| compound | space group | system | experiment | theory | remark | volume [Å³/atom] |
|---|---|---|---|---|---|---|
| cubic cadmium tin telluride (Cd3SnTe4) | Pm-3m | - | - | MACE-MPA-0 (machine-learned potential) | - | 30 |
| MgZnO2 | Pmmn | -0.75% biaxial strain in the (100) plane | - | r²SCAN | - | 9 |
| tetragonal Mg-Zr compound MgZr8 | I4/mmm | - | - | r²SCAN | - | 23 |
| orthorhombic Sr-Ni-Au-Al compound Sr2NiAuAl4 | Amm2 | -1% biaxial strain in the (001) plane | - | r²SCAN | - | 22 |
| monoclinic platinum gold telluride (PtAuTe3) | P21/m | - | - | r2SCAN+rVV10 | - | 27 |
| rhombohedral Al3 B1 C2 Si1 | R3m | - | - | HSEsol | - | 11 |
| tetragonal barium manganese germanide (BaMn2Ge2) | I4/mmm | +1% biaxial strain in the (001) plane | - | SevenNet-l3i5 (machine-learned potential) | doubtful: it relaxed to a cell whose proportions differ from the given one's by over 8% | 21 |
| orthorhombic Zn-Al compound Zn2Al | Immm | - | - | r²SCAN | - | 15 |
| trigonal potassium magnesium bismuth iodide (KMgBiI6) | P312 | +1.5% biaxial strain in the (0001) plane | - | r2SCAN+rVV10 | - | 43 |
| MgZr4Zn | P4/mmm | - | - | BEEF-vdW | - | 22 |
| rhombohedral Ge3 H3 O6 Sc1 | R3m | - | - | r²SCAN | - | 14 |
| HfBr2I2 | Cmmm | - | - | r2SCAN+D3(BJ) | - | 35 |
| monoclinic ordered Cs0.5Rb0.5BeAs | Cm | - | - | r2SCAN+rVV10 | - | 27 |
| monoclinic silver gallium bromide (AgGaBr4) | C2 | - | - | r²SCAN | - | 33 |
| Cu3NiTe4 | P-43m | - | - | HSE | - | 24 |
| hexagonal zirconium nickel germanide (ZrNi6Ge6) | P6/mmm | - | - | r²SCAN | - | 13 |
| scheelite-type strontium molybdate(VI) | I41/a | - | volume = 14.71 Å³/atom (diffraction) | HSE | - | 15 |
| tetragonal lead indium oxide (Pb3In2O6) | I4/mmm | - | - | HSE | - | 16 |
| orthorhombic Ni-Pt compound NiPt3 | Pmm2 | - | - | r²SCAN | - | 15 |
| MgFeRh4Al2 | P4/mmm | - | - | r²SCAN | - | 14 |
| tetragonal yttrium oxide fluoride | - | - | YOF (R-3m): volume = 13.10 Å³/atom (diffraction) | SevenNet-l3i5 (machine-learned potential) | - | 14 |
| monoclinic ordered Mg0.75Zn0.25O | C2/m | - | - | r²SCAN | - | 9 |
| HfSe2 | Pnma | - | - | r²SCAN | - | 21 |
| monoclinic sodium uranium oxide (Na2UO3) | C2/m | - | - | r2SCAN+U | - | 14 |